| Crystal | Symmetry | System | experimental value | Theory | Remark | Result |
|---|---|---|---|---|---|---|
| trigonal PbThF6 | P321, no. 150 | - | - | r2SCAN+rVV10 | - | magnetic moment 0.00 μB per atom |
| CrPSe3 | P21/m | - | CrPSe3 (C2/m): ordered moment 3.2 μB (for Cr, 25 K, neutron powder diffraction) | r2SCAN+rVV10 | - | maximum local moment m_max 2.86 Bohr magnetons; magnetization 0.31 T |
| hexagonal Na3P | P63/mmc, no. 194 | - | bulk modulus 26.5 GPa (hexagonal Na3As-type, powder, 300 K, XRD pressure-volume data) | r2SCAN+rVV10 | - | K0 28 GPa |
| beta-tin Si | I41/amd, no. 141 | - | - | DFT (PBEsol) | - | D(E) averaged from about 0.4 eV below to about 0.4 eV above EF 0.381 states/eV per atom; highest Γ-point phonon frequency of the simulation cell 357.9 cm-1 |
| K2TeI4 | P4/mmm | - | - | hybrid DFT (HSE06) | - | calculated direct gap Eg^dir 1.68 eV |
| tetragonal ZrVB2 | P4/mmm, no. 123 | - | - | SevenNet-l3i5 (machine-learned potential) | - | V/N 12.7 Å³ per atom |
| TiP-type ZrAs | P63/mmc | +2% biaxial strain in the (0001) plane, other dimensions held | unstrained ZrAs (P63/mmc): band gap 0 eV (metallic, no gap) | DFT (PBEsol) | - | calculated band gap 0.00 eV |
| FeRhReO6 | P-421m | - | - | r2SCAN+rVV10 | - | ΔE vs. competing phases 16 meV/atom |
| antifluorite Na2Se | Fm-3m | at 3 GPa | - | PBEsol+SOC | - | average electron effective mass 0.23 m_e |
| monoclinic KPd3Br7 | P2, no. 3 | - | - | r2SCAN+rVV10 | - | mass per unit volume 4.73 g/cm3; ΔE vs. competing phases 65 meV/atom; E_coh 2.87 eV atom⁻¹ |
| orthorhombic Ca3N2 | Pbcn, no. 60 | - | - | DFT (r2SCAN) | - | magnetic moment 0.00 μB per atom |
| hexagonal Tl2Zr(BO3)2 | P63, no. 173 | - | - | r2SCAN+rVV10 | - | V/N 15.1 Å³ per atom |
| tetragonal Cs2KCl | P4/nmm, no. 129 | - | - | DFT (PBE) | - | calculated band gap 0.00 eV |
| trigonal CdBeSSe | P3m1, no. 156 | - | - | PET-OMAD-S (machine-learned potential) | - | lowest Γ-point phonon frequency excluding acoustic modes (imaginary reported as negative) 75.30 cm-1 |
| tetragonal K3CoF6 | I4/m, no. 87 | - | - | r2SCAN+U | the magnetic order is undecided | maximum local moment m_max 3.15 Bohr magnetons; magnetization 0.00 T; lowest energy among non-FM spin configurations, referenced to FM 0.0 meV per magnetic atom |
| hexagonal TiGa2 | P6/mmm, no. 191 | - | - | DFT (PBEsol) | - | mass per unit volume 6.791 g/cm3; mean distance to the closest neighbouring atom 2.592 Å; lattice parameter a 4.259 Å; lattice parameter c 2.915 Å; average nearest-neighbor distance at the 3-coordinate Ga site 2.459 Å |
| tetragonal TaO2 | I41/amd, no. 141 | - | - | r2SCAN+rVV10 | - | ωp,mid/ωp,max (principal values) 1 |
| hexagonal Ti2TlCBi2 | P63/mmc, no. 194 | - | - | DFT (r2SCAN) | - | mass per unit volume 9.49 g/cm3; E_coh 4.37 eV atom⁻¹; DOS at the Fermi level 0.475 per eV per atom |
| orthorhombic Co3Ti2O8 | Imm2, no. 44 | - | - | r2SCAN+rVV10 | - | calculated direct gap Eg^dir 1.27 eV |
| CaC2-type BaO2 | - | biaxially strained by -2.4% in the (001) plane | - | DFT (PBE) | - | calculated band gap 2.47 eV |
| epsilon-InSe | P-6m2, no. 187 | 2D slab, 2-layer stack | InSe (P-6m2): optical gap 2.84 eV (film, 1 layer, 300 K, photoluminescence) | PBEsol+D3(BJ) | - | calculated band gap 0.95 eV |
| rhombohedral Ca2N | R-3m, no. 166 | biaxially strained by +1.5% in the (0001) plane | - | DFT (r2SCAN) | - | calculated band gap 0.00 eV |
| orthorhombic CsRbO | Pnma, no. 62 | start: r²SCAN | - | G0W0@r2SCAN | - | minimum direct gap from r²SCAN-based G₀W₀ 1.87 eV; difference between the direct and fundamental band gaps (G0W0 from r2SCAN) 0.09 eV |
| cubic ZrV3 | Fm-3m, no. 225 | - | - | WC | - | D(E) averaged from about 0.4 eV below to about 0.4 eV above EF 1.728 states/eV per atom |
| Rb2SBr6 | Fm-3m | gap: HSE06, wavelength: 589, thickness: 500 | - | r2SCAN+rVV10 with independent particles and HSE06's gap, where absorption reaches 1 per μm | by direct transitions alone, 0.35 eV above the indirect gap | optical absorption edge taken at α = 1 μm⁻¹ 2.35 eV |
| NbFeSb | F-43m | - | - | DFT-LDA | - | V/N 16.7 Å³ per atom |
| tetragonal V4Ni5Sb5 | I-4, no. 82 | - | - | r2SCAN+rVV10 | - | maximum local moment m_max 1.60 Bohr magnetons; magnetization 0.00 T; absolute DOS spin polarization at EF 0.0 %; lowest energy among non-FM spin configurations, referenced to FM -8 meV per magnetic atom |
| Mn2ClF3 | Imm2 | - | - | r2SCAN+U | - | maximum altermagnetic spin splitting 0.25 eV; mean altermagnetic band splitting 0.043 eV; energy gain of the most stable altermagnetic configuration over the lowest non-altermagnetic one 6.9 meV per magnetic atom |
| tetragonal UTa4Si3 | I4/mcm, no. 140 | - | - | DFT (PBE) | - | maximum local moment m_max 1.51 Bohr magnetons; magnetization 0.00 T; absolute DOS spin polarization at EF 0.0 %; lowest energy among non-FM spin configurations, referenced to FM -3 meV per magnetic atom |
| cubic perovskite SrWO3 | - | - | - | DFT (PBEsol) | - | smallest principal value of the plasma frequency tensor 6.03 eV; max. eigenvalue of the ωp tensor 6.03 eV; rms Fermi velocity 7.44 10⁵ m/s; bulk resistivity times mean free path, ρ0λ 10.0 10⁻¹⁶ Ω m²; ρ0λ along the optimal transport axis 10.0 10⁻¹⁶ Ω m²; ρ0λ along the worst transport axis 10.0 10⁻¹⁶ Ω m² |
| monoclinic TaNbS2Cl6 | Cc, no. 9 | - | - | r2SCAN+rVV10 | - | mass per unit volume 3.74 g/cm3; ΔE vs. competing phases 75 meV/atom; E_coh 4.34 eV atom⁻¹ |
| pyrite-type MgSe2 | Pa-3 | - | - | HSEsol | - | ΔHf -0.99 eV atom⁻¹ |